PdTe2 (Pnnm); r2SCAN with the coupling to phonons; electronic specific heat coefficient γ calculated with r2SCAN: 5.06 mJ/(mol K²); vs expt.: PdTe2 (P-3m1): Sommerfeld coefficient 6 mJ/(mol K²) (from 0.4 to 3 K, from the normal state's heat capacity, on a single crystal)
TiZrSe2Te2 (C2/m); PBEsol+DMFT; γ: 3.660 mJ/(mol K²)